* Ge$_3$Te$_4$ (R-3m, no. 166): r²SCAN+rVV10 incompressibility 38 GPa
* Pd$_4$CaSb$_2$ (P4$_2$/mnm, no. 136): DFT-r2SCAN incompressibility 111 GPa
* Co$_2$TaP$_2$ (P-3m1, no. 164): DFT-HSE06 incompressibility 240 GPa
* HgMg3Te2Se2 (Amm2): SevenNet-0+D3(BJ) (machine-learned potential) incompressibility 43 GPa
* Y$_2$BaO$_4$ (Pnma, no. 62): DFT-r2SCAN incompressibility 125 GPa
* NbOI$_2$Br (C2, no. 5): r²SCAN+rVV10 incompressibility 17 GPa
* Ga$_2$Zn$_2$Pd$_2$Mg (R-3m, no. 166): DFT-r2SCAN incompressibility 103 GPa
* ZrB$_{12}$ (Fm-3m, no. 225): vdW-DF-cx incompressibility 233 GPa; vs expt.: bulk modulus = 234 GPa (from elastic constants measured at low temperature)
* Cu$_4$Ni$_2$La$_3$ (C2/m, no. 12): DFT-r2SCAN incompressibility 77 GPa
* FeH$_3$ (Pm-3m, no. 221): DFT-r2SCAN incompressibility 224 GPa
* InRh$_4$Mg$_3$ (R-3m, no. 166): DFT-r2SCAN incompressibility 140 GPa
* MoCr$_4$Nb$_2$Ta (Pmmm, no. 47): MACE-MPA-0 (machine-learned potential) incompressibility 238 GPa
* Ga$_6$Cu$_4$La (P-6m2, no. 187): DFT-r2SCAN incompressibility 99 GPa
* Bi$_2$TeO$_6$ (P2$_1$2$_1$2$_1$, no. 19): DFT-r2SCAN incompressibility 52 GPa
* UO3 (Pm-3m): r²SCAN+U incompressibility 163 GPa
* Sc$_5$SiSe$_2$S$_3$ (C2/m, no. 12): MACE-MPA-0 (machine-learned potential) incompressibility 66 GPa
* La$_2$NS (R-3m, no. 166): DFT-r2SCAN incompressibility 103 GPa
* CuSr$_2$Si$_3$ (Fmmm, no. 69): DFT-r2SCAN incompressibility 67 GPa
* alumotantite (TaAlO$_4$): DFT-r2SCAN incompressibility 262 GPa
* W$_2$V$_2$O$_{11}$ (C2/m, no. 12): r²SCAN+U incompressibility 119 GPa
* Zn$_4$RuTi (F-43m, no. 216): DFT-r2SCAN incompressibility 159 GPa
* Mo$_3$Co$_4$ (I4/mmm, no. 139): EAM (force field) (remark: doubtful: it relaxed to a cell whose proportions differ from the given one's by over 8%) incompressibility 167 GPa
* AlRu$_3$Mn$_2$ (Cmmm, no. 65): DFT-r2SCAN incompressibility 212 GPa
* PtNiCoFe (Pmmm, no. 47): DFT-r2SCAN incompressibility 212 GPa